Calculated properties

## BMg3N3(110) slab (space group P4/mmm, #123)
r2SCAN results
VBM depth below vacuum: 3.78 eV

## CaCl4Mn, nanosheet
HSE06 results
VBM depth below vacuum: 8.06 eV

## Br6Ca2Mn (space group C2/m, #12), nanosheet, thickness of 2 layers
LDA results
VBM depth below vacuum: 6.40 eV

## O2Si(10-11) slab (space group P6_222, #180), terminated by O over Si, from the bulk band edges
HSE06 results
VBM depth below vacuum: 9.00 eV
expt.: O2Si (amorphous): surface ionisation energy = 9.4 eV

## BNdO3(001) slab (space group Pnma, #62), terminated by O over Nd, from the bulk band edges
HSE06 results
remark: 4f levels left out
VBM depth below vacuum: 6.08 eV

## P2SnZn(120) slab (space group Pna2_1, #33)
r2SCAN results
VBM depth below vacuum: 5.20 eV
expt.: P2SnZn (I-42d): surface ionisation energy = 5.2 eV

## Te2O3F2 (space group P-1), (1-10) surface, ending in O over O and TeF, from the bulk band edges
HSE06 results
VBM depth below vacuum: 7.21 eV

## SrO3 (space group Aea2), (100) surface, 11.7 Å film
r2SCAN+SOC results
VBM depth below vacuum: 4.29 eV

## Cs2F6Pt(11-20) slab (space group P-3m1, #164), d_slab = 6.2 Å
LDA results
VBM depth below vacuum: 5.99 eV

## half-Heusler PtSnTh(111) slab, terminated by Th over Pt, from the bulk band edges
r2SCAN results
VBM depth below vacuum: 2.58 eV

## Ba2F6Pb(001) slab (space group Immm, #71), d_slab = 12.8 Å
r2SCAN results
VBM depth below vacuum: 5.47 eV

## TeV(001) slab (space group P4/nmm, #129), terminated by Te over 2 V, from the bulk band edges
r2SCAN+rVV10 results
VBM depth below vacuum: 4.63 eV